Task: estimate the r2SCAN+rVV10 result for VReS4 (space group Pmma) (temperature: 300).
Answer: κL along c at 300 K (r2SCAN-BTE) 55.16 W m⁻¹ K⁻¹

As measured, BeO (P63mc) has a thermal conductivity of 250 W/(m K) (substrate).
Q: What does r²SCAN give for zinc-blende BeO (temperature: 300)?
A: The κL along c at 300 K (r2SCAN-BTE) is 459.08 W m⁻¹ K⁻¹.

Q: What does r²SCAN give for K2LiAsO4 (space group P212121) (temperature: 300)?
A: The κL along c at 300 K (r2SCAN-BTE) is 0.65 W m⁻¹ K⁻¹.

Q: What does r²SCAN give for Sn3Ta4O13 (space group R3) (temperature: 300)?
A: The κL along c at 300 K (r2SCAN-BTE) is 1.09 W m⁻¹ K⁻¹.

Task: estimate the r²SCAN result for Cs8TlPb6BiO12 (space group R3) (temperature: 300).
Answer: κL along c at 300 K (r2SCAN-BTE) 0.65 W m⁻¹ K⁻¹

Task: estimate the r²SCAN result for ZnBe2O3 (space group Imm2) (temperature: 300).
Answer: κL along c at 300 K (r2SCAN-BTE) 37.53 W m⁻¹ K⁻¹

In experiments on Y2O3 (cubic, Ia-3), the thermal conductivity is 13.5 W/(m K) (single crystal, 300 K).
Q: What does r²SCAN give for Y2O3 (space group R-3c) (temperature: 300, grain: 20)?
A: The κL along c at 300 K (r2SCAN-BTE) is 12.60 W m⁻¹ K⁻¹.

Q: What does r²SCAN give for BeAlAsTe (space group P3m1) (temperature: 300, grain: 20)?
A: The κL along c at 300 K (r2SCAN-BTE) is 37.83 W m⁻¹ K⁻¹.

Q: What does r²SCAN give for ScTi4Ni4CuSn5 (space group R3m) (temperature: 300)?
A: The κL along c at 300 K (r2SCAN-BTE) is 9.93 W m⁻¹ K⁻¹ and the r2SCAN isotope effect P = (κ_pure − κ_nat)/κ_nat on the lattice thermal conductivity at 300 K is 3.3 %.

Task: estimate the r²SCAN result for BaZnAsF (space group P4/nmm) (temperature: 300, grain: 23).
Answer: κL along c at 300 K (r2SCAN-BTE) 3.17 W m⁻¹ K⁻¹

Task: estimate the r²SCAN result for Mg2Ge3O8 (space group P63mc) (temperature: 300).
Answer: κL along c at 300 K (r2SCAN-BTE) 9.37 W m⁻¹ K⁻¹

Task: estimate the r²SCAN result for Ag2MgSiSe4 (space group Pc) (temperature: 300).
Answer: κL along c at 300 K (r2SCAN-BTE) 0.46 W m⁻¹ K⁻¹

Task: estimate the r2SCAN+rVV10 result for MgZnS2 (space group Pna21) (temperature: 300).
Answer: κL along c at 300 K (r2SCAN-BTE) 13.69 W m⁻¹ K⁻¹

Q: What does r²SCAN give for MgAl2GeN4 (space group Pmn21) (temperature: 300)?
A: The κL along c at 300 K (r2SCAN-BTE) is 93.88 W m⁻¹ K⁻¹.

Q: What does r²SCAN give for Cu3In9Se14 (space group P1) (temperature: 300)?
A: The κL along c at 300 K (r2SCAN-BTE) is 1.60 W m⁻¹ K⁻¹.

Q: What does r²SCAN give for Cu2ZnSiSe3S (space group P1) (temperature: 300)?
A: The κL along c at 300 K (r2SCAN-BTE) is 4.33 W m⁻¹ K⁻¹.

Q: What does r2SCAN+rVV10 give for Cu2ZnGeTeS3 (space group P1) (temperature: 300)?
A: The κL along c at 300 K (r2SCAN-BTE) is 7.07 W m⁻¹ K⁻¹.

Task: estimate the r²SCAN result for SrZnO2 (space group Pnma) (temperature: 300).
Answer: κL along c at 300 K (r2SCAN-BTE) 3.91 W m⁻¹ K⁻¹

Task: estimate the r²SCAN result for Mg2NbO2F3 (space group Pmn21) (temperature: 300).
Answer: κL along c at 300 K (r2SCAN-BTE) 10.75 W m⁻¹ K⁻¹

Q: What does r²SCAN give for Ca2Y3In3Te8 (space group R-3m) (temperature: 300)?
A: The κL along c at 300 K (r2SCAN-BTE) is 1.40 W m⁻¹ K⁻¹.

As measured, MgZn2Se3 (alloy, P63mc) has a thermal conductivity of 2.287 W/(m K) (295 K, photopyroelectric calorimetry).
Q: What does r2SCAN+rVV10 give for MgZn2Se3 (space group Cmc21) (temperature: 300)?
A: The κL along c at 300 K (r2SCAN-BTE) is 12.82 W m⁻¹ K⁻¹.